Computed values

Calculations on Ba₂LaAl₂Sb₄ (space group C2/m) with r2SCAN+rVV10 yield a volume of 33 Å³ per atom. Calculations on Sc₃RuAl₃Si₂ (space group P-62m) with r²SCAN yield a field gradient Vzz (Si) of -1.67 ×10²¹ V/m² and a field gradient's asymmetry (Si) of 0.00. Calculations on Mg₄HgS₅ (space group R3m) with HSE yield a calculated least direct gap of 2.28 eV, a calculated band gap with spin-orbit coupling of 2.27 eV, a density of 3.26 g/cm³ and an energy above competing phases of 23 meV/atom. Experimentally, GdFeO3 (Pnma) has a formation enthalpy of -1360 kJ/mol (298.15 K, solid-state electrochemical cells and DSC). With revPBE+D3, we obtain for GdFeO₃ (space group Pnma) an energy of formation of -2.4 eV per atom. With r2SCAN+rVV10, we obtain for La₄SiBiSe₂ (space group P2/m) a states at Fermi level with spin-orbit coupling of 0.31 per eV per atom. Calculations on FeRu4Al5 (space group P4/mmm) with r²SCAN yield a states at the Fermi level of 0.53 per eV per atom. With HSEsol, we obtain for rock-salt MgS (space group Fm-3m) a calculated band gap of 3.8 eV. Calculations on Li4Cu3Cr3Te2O16 (space group P1) with r2SCAN+U yield an energy of formation of -1.7 eV per atom.